In the lab, NbAs (I41md) shows a Debye temperature of 450 K (Weyl semimetal phase, single crystal, calorimetric, thermal relaxation calorimetry).
Task: estimate the PBEsol result for NbAs [I41md].
Answer: stiffness matrix element C44 92.56 GPa, Poisson's ratio (Voigt–Reuss–Hill average) 0.272, aggregate compressional wave velocity VP 6.125 km s⁻¹, aggregate shear-wave velocity VS 3.427 km s⁻¹ and Debye temperature from elastic constants 440.3 K

Q: What does MACE-MPA-0 (machine-learned potential) give for TaPt2Al [P4/mmm]?
A: The stiffness matrix element C44 is 123.8 GPa, the Poisson's ratio (Voigt–Reuss–Hill average) is 0.338, the aggregate compressional wave velocity VP is 4.567 km s⁻¹, the aggregate shear-wave velocity VS is 2.262 km s⁻¹ and the Debye temperature from elastic constants is 304.8 K.

Task: estimate the PET-OMAD-S (machine-learned potential) result for SnSi3 [P3m1].
Answer: stiffness matrix element C44 30.23 GPa, Poisson's ratio (Voigt–Reuss–Hill average) 0.282, empirically estimated Vickers hardness 5.453 GPa, aggregate compressional wave velocity VP 5.728 km s⁻¹, aggregate shear-wave velocity VS 3.157 km s⁻¹ and Debye temperature from elastic constants 367.0 K

Q: What does PBE give for HgZnSe2 [P3m1] (remark: doubtful)?
A: The stiffness matrix element C44 is 15.95 GPa, the Poisson's ratio (Voigt–Reuss–Hill average) is 0.339, the aggregate compressional wave velocity VP is 3.304 km s⁻¹, the aggregate shear-wave velocity VS is 1.632 km s⁻¹ and the Debye temperature from elastic constants is 181.8 K.

In the lab, ZrC (Fm-3m) shows a C44 of 159.3 GPa (single crystal, 298 K, carbon-deficient, ZrC0.89 to ZrC0.94), a Poisson's ratio of 0.19 (298 K), a longitudinal speed of sound of 8.24 km/s (298 K) and a Debye temperature of 699 K (experimental value quoted from Chang).
Task: estimate the PBEsol result for B1 ZrC.
Answer: stiffness matrix element C44 155.6 GPa, Poisson's ratio (Voigt–Reuss–Hill average) 0.209, aggregate compressional wave velocity VP 8.312 km s⁻¹, aggregate shear-wave velocity VS 5.043 km s⁻¹ and Debye temperature from elastic constants 710.3 K

Q: What does PET-OMAD-S (machine-learned potential) give for ZrTaAl2 [P4/mmm]?
A: The stiffness matrix element C44 is 116.5 GPa, the Poisson's ratio (Voigt–Reuss–Hill average) is 0.293, the aggregate compressional wave velocity VP is 5.222 km s⁻¹, the aggregate shear-wave velocity VS is 2.826 km s⁻¹ and the Debye temperature from elastic constants is 362.2 K.

Task: estimate the PET-OMAD-S (machine-learned potential) result for CuAl3 [I4/mmm].
Answer: stiffness matrix element C44 21.72 GPa, Poisson's ratio (Voigt–Reuss–Hill average) 0.361, aggregate compressional wave velocity VP 5.565 km s⁻¹, aggregate shear-wave velocity VS 2.594 km s⁻¹ and Debye temperature from elastic constants 354.6 K

Q: What does Stillinger-Weber (force field) give for CdHgSSe [P3m1]?
A: The stiffness matrix element C44 is 25.11 GPa, the Poisson's ratio (Voigt–Reuss–Hill average) is 0.297, the aggregate compressional wave velocity VP is 3.801 km s⁻¹, the aggregate shear-wave velocity VS is 2.042 km s⁻¹ and the Debye temperature from elastic constants is 228.1 K.